First-principles data

Calculations on SrMgSn (Pnma) with HSE yield a mean atomic volume of 29.6 Å³ per atom. In experiments on it, the volume is 29.35 Å³/atom (diffraction).
With r²SCAN+rVV10, we obtain for PtSnI6 (R-3) a mean atomic volume of 36.2 Å³ per atom.
With GGA-PBEsol, we obtain for rock-salt strontium selenide (pressure: 6 GPa) a mean atomic volume of 26.9 Å³ per atom. As measured, SrSe (Fm-3m) at ambient pressure has a volume of 30.23 Å³/atom (diffraction).
With EAM (force field), we obtain for hcp Ru (P63/mmc) a mean atomic volume of 13.6 Å³ per atom. As measured, it has a volume of 13.55 Å³/atom (diffraction).
With GGA-PBEsol, we obtain for LiPd4H3 (I-4m2) a mean atomic volume of 10.0 Å³ per atom.
Calculations on hexagonal Al3BN4 (P63mc) with PET-OMat-S (machine-learned potential) yield a mean atomic volume of 9.4 Å³ per atom.
Calculations on trigonal BeZnS2 (P3m1) (under uniaxial strain of +3% in the [0001] direction) with PET-OMAD-S (machine-learned potential) yield a mean atomic volume of 17.0 Å³ per atom.
With r²SCAN, we obtain for tetragonal CaCu4P2 (P42/mnm) a mean atomic volume of 14.2 Å³ per atom.
Calculations on hexagonal LiBa3Ru (P63/mmc) with r²SCAN+rVV10 yield a mean atomic volume of 39.7 Å³ per atom.
With GGA-PBE, we obtain for alpha-aluminum fluoride a mean atomic volume of 11.8 Å³ per atom. Experiment gives AlF3 (R-3c) a volume of 10.90 Å³/atom (diffraction).
Calculations on cubic LiRuGa2 (Fm-3m) with PET-OMAD-S (machine-learned potential) yield a mean atomic volume of 13.4 Å³ per atom. As measured, it has a volume of 14.03 Å³/atom (diffraction).
With r²SCAN+U, we obtain for rhombohedral CsCoMnO4 (R3) a mean atomic volume of 18.9 Å³ per atom.
Calculations on monoclinic GaPN2 (Cc) with HSE yield a mean atomic volume of 13.3 Å³ per atom.
Calculations on CeCoSi2 (Cmcm) with GGA-PBE yield a mean atomic volume of 16.8 Å³ per atom.
With PET-OMAD-S (machine-learned potential), we obtain for monoclinic AlBN2 (Cm) a mean atomic volume of 8.1 Å³ per atom.
Calculations on Ca2N (P-3m1) with r²SCAN yield a mean atomic volume of 24.1 Å³ per atom. When Ca2N (R-3m) is measured, the volume is 24.02 Å³/atom (298 K, diffraction).
With GGA-PBEsol, we obtain for orthorhombic LaRhBi (Pnma) a mean atomic volume of 23.8 Å³ per atom.
Calculations on Ti3Al (I4/mmm) with GGA-PBE yield a mean atomic volume of 16.8 Å³ per atom. In experiments on Ti3Al (P63/mmc), the volume is 16.72 Å³/atom (300 K, diffraction).
Calculations on rock-salt scandium arsenide (Fm-3m) with GGA-PBE yield a mean atomic volume of 20.7 Å³ per atom. As measured, it has a volume of 20.39 Å³/atom (diffraction).
With r²SCAN, we obtain for tetragonal LiPb2GdS4 (I4/mmm) a mean atomic volume of 24.4 Å³ per atom.
Calculations on trigonal Li2Tm3PS4 (P3m1) with r²SCAN yield a mean atomic volume of 20.9 Å³ per atom.
With GGA-PBE, we obtain for tetragonal Cs4Rb2Se3 (P42/mnm) a mean atomic volume of 59.2 Å³ per atom.
Calculations on hexagonal InHf4N3 (P63/mmc) with r²SCAN yield a mean atomic volume of 14.1 Å³ per atom.
With r²SCAN, we obtain for monoclinic CaNbO3(OH) (Cm) a mean atomic volume of 12.7 Å³ per atom.